Computed values

monoclinic ScTaO4 (scandium tantalum oxide) (P21/c) / DFT-r2SCAN (remark: without LO-TO splitting) / highest-frequency Γ mode without LO–TO splitting: 866 cm-1
rhombohedral Rb4AgH5 (rubidium silver hydride) (R-3m) / DFT-r2SCAN (remark: without LO-TO splitting) / highest-frequency Γ mode without LO–TO splitting: 845 cm-1
rhombohedral ordered Cd0.4Zn0.6S0.4Te0.6 (R3m), under 0.5 GPa / DFT-HSE06 (remark: without LO-TO splitting) / highest-frequency Γ mode without LO–TO splitting: 316 cm-1
monoclinic Ni-Sn compound Ni7Sn3 (C2/m) / MACE-MPA-0 (machine-learned potential) (remark: without LO-TO splitting) / highest-frequency Γ mode without LO–TO splitting: 236 cm-1
tetragonal LaZn2P2 (lanthanum zinc phosphide) (I4/mmm) / HSEsol (remark: without LO-TO splitting) / highest-frequency Γ mode without LO–TO splitting: 292 cm-1
tetragonal Cu2TlAlS4 (copper thallium aluminum sulfide) (I-42m) / PET-OMAD-S (machine-learned potential) (remark: without LO-TO splitting) / highest-frequency Γ mode without LO–TO splitting: 444 cm-1
monoclinic Zn3SnTeSe3 (Pm) / DFT-r2SCAN (remark: without LO-TO splitting) / highest-frequency Γ mode without LO–TO splitting: 224 cm-1
monoclinic IrBa6P2Br3 (C2/m) / r2SCAN+rVV10 (remark: without LO-TO splitting) / highest-frequency Γ mode without LO–TO splitting: 222 cm-1
MnCo2Sn (Fm-3m), -1.5% biaxial strain in the (001) plane / DFT-r2SCAN (remark: without LO-TO splitting) / highest-frequency Γ mode without LO–TO splitting: 256 cm-1
tetragonal CsN3 / DFT-r2SCAN (remark: without LO-TO splitting) / highest-frequency Γ mode without LO–TO splitting: 2091 cm-1 [expt.: highest zone-centre phonon = 2022 cm⁻¹ (azide antisymmetric stretch (nu3), infrared active)]
tetragonal Nb-Co-Ni compound NbCo2Ni (P4/mmm) / DFT-r2SCAN (remark: without LO-TO splitting) / highest-frequency Γ mode without LO–TO splitting: 273 cm-1
rhombohedral SrCO3 (R3m), +2% [1-100] uniaxial strain / BEEF-vdW (remark: without LO-TO splitting) / highest-frequency Γ mode without LO–TO splitting: 1394 cm-1 [expt.: unstrained SrCO3 (Pnma): highest zone-centre phonon = 1546 cm⁻¹ (298 K, Raman spectroscopy)]
tetragonal Mg4LaGe3 (magnesium lanthanum germanide) (P4/mmm) / DFT-PBEsol (remark: without LO-TO splitting) / highest-frequency Γ mode without LO–TO splitting: 299 cm-1
tetragonal Li3PO4 (I-42m) / AM05 (remark: without LO-TO splitting) / highest-frequency Γ mode without LO–TO splitting: 975 cm-1 [expt.: Li3PO4 (Pnma): highest zone-centre phonon = 1153 cm⁻¹ (powder, infrared absorption)]
hexagonal Pt-In compound Pt5In (P-62m), biaxially strained by +1.6% in the (0001) plane / PET-OMat-S (machine-learned potential) (remark: without LO-TO splitting) / highest-frequency Γ mode without LO–TO splitting: 176 cm-1
LiZrIrGe (F-43m) / DFT-PBEsol (remark: without LO-TO splitting) / highest-frequency Γ mode without LO–TO splitting: 397 cm-1
HgSnBiSb (I212121) / DFT-r2SCAN (remark: without LO-TO splitting) / highest-frequency Γ mode without LO–TO splitting: 167 cm-1
D019 SnNi3, biaxially strained by +1.6% in the (10-10) plane / DFT-PBEsol (remark: without LO-TO splitting) / highest-frequency Γ mode without LO–TO splitting: 264 cm-1
orthorhombic BaSrZnF6 (barium strontium zinc fluoride) (Imm2) / DFT-r2SCAN (remark: without LO-TO splitting) / highest-frequency Γ mode without LO–TO splitting: 392 cm-1
monoclinic Ag3InF7 (silver indium fluoride) (Cm) / DFT-r2SCAN (remark: has imaginary modes; without LO-TO splitting) / highest-frequency Γ mode without LO–TO splitting: 472 cm-1
tetragonal Sc-Ni-Pd compound Sc2NiPd (P4/mmm) / DFT-r2SCAN (remark: doubtful: differences from other cells or methods may come from unequal k-meshes, smearings or other settings; without LO-TO splitting) / highest-frequency Γ mode without LO–TO splitting: 271 cm-1
tetragonal Hf2N2O (I4/mmm) / DFT-r2SCAN (remark: doubtful; without LO-TO splitting) / highest-frequency Γ mode without LO–TO splitting: 801 cm-1
tetragonal Ca2Au3As4 (calcium gold arsenide) (P4mm) / MACE-MPA-0 (machine-learned potential) (remark: without LO-TO splitting) / highest-frequency Γ mode without LO–TO splitting: 211 cm-1
orthorhombic Li4PbO4 (lithium lead oxide) (Cmcm) / DFT-r2SCAN (remark: without LO-TO splitting) / highest-frequency Γ mode without LO–TO splitting: 642 cm-1